DFT results

monoclinic Y₂Se₃ (yttrium(III) selenide) in #15 by GGA-PBEsol → lowest zone-center optical phonon frequency (negative if imaginary) 54.51 cm⁻¹, κl,avg (300 K) 3.307 W/m·K, Tr(κL)/3 at 300 K with zero isotopic mass variance 3.358 W/m·K
hexagonal Ti₅Ga₃O in #193 by r²SCAN → formation enthalpy -1.07 eV/atom
orthorhombic TiTa₂Rh₅ in #55 by r²SCAN → imaginary dielectric function ε2 (interband only) at 3 eV 28, imaginary dielectric function ε2 (interband only) at 5 eV 15
monoclinic BaLa₂BeO₅ in #14 by r²SCAN → mean Ba Bader volume 21.6 Å^3, mean La Bader volume 17.6 Å^3, mean Be Bader volume 1.4 Å^3, mean O Bader volume 13.7 Å^3
cubic MgIr₇ in #225 by r²SCAN → nearest-neighbour spacing d(Ir–Ir) 2.72 Å, Mg–Ir nearest-neighbor distance 2.72 Å
RhGe on Si(001) by r²SCAN with HSE06 band edges → n-type Schottky barrier 0.58 eV, p-type Schottky barrier 0.54 eV
monoclinic KBiCuBr₆ in #5 by r²SCAN+U+rVV10 → Cu spin moment magnitude (with SOC) 0.51 Bohr magnetons
Ag2ZnSiS4 in Pc by r²SCAN → pressure coefficient of the band gap dE_g/dP 48.9 meV/GPa, computed ∂Eg/∂(ln V) -3.27 eV, computed aV (lowest direct gap) -3.12 eV, K 66.8 GPa
triclinic ordered BeSn₀.₅Ge₀.₅P₀.₅As₁.₅ in #1 by GGA-PBEsol → formation enthalpy -0.17 eV/atom
tetragonal Li₂Zn₃Ge₃P₄S₄ in #81 by HSE → mean atomic volume 20.1 Å³/atom
MgIn2GeN4 in I-42m by r²SCAN → mean atomic volume 13.6 Å³/atom
FeTi(PO4)2 in P1 by r²SCAN+U → elastic constant C11 183 GPa, elastic constant C12 110 GPa, elastic constant C13 108 GPa, elastic constant C22 192 GPa, elastic constant C23 99.0 GPa, elastic constant C33 207 GPa
SrCd2P2 in P-3m1 by GW (G₀W₀@r²SCAN) → computed direct band gap 1.50 eV, QP weight at the VBM 0.76, spectral weight of the quasiparticle peak at the CBM 0.79, computed fundamental gap including spin–orbit effects 1.49 eV, computed smallest direct gap including spin–orbit coupling (SOC) 1.49 eV [expt.: band gap 1.29 eV (a direct gap, at 298 K, by photoluminescence, on a powder)]
LuAg6O8Cl in Fm-3m by r²SCAN → imaginary dielectric function ε2 (interband only) at 0.5 eV 11, imaginary dielectric function ε2 (interband only) at 0.75 eV 6.6, imaginary dielectric function ε2 (interband only) at 1 eV 4.4, imaginary dielectric function ε2 (interband only) at 1.25 eV 2.6, imaginary dielectric function ε2 (interband only) at 1.5 eV 2.9, imaginary dielectric function ε2 (interband only) at 2 eV 6.1
Cs4PuCl7 in C2/m by r²SCAN+rVV10 → magnetic polarization J 0.12 T
monoclinic LiGeF₅ in #15 by r²SCAN with spin–orbit coupling → spin-orbit-induced spin splitting in the valence band 0.00 meV, valence-band spin-splitting strength αv 0.00 eV Å, spin-splitting energy ΔE (CB) 0.00 meV, conduction-band spin-splitting constant α 0.00 eV Å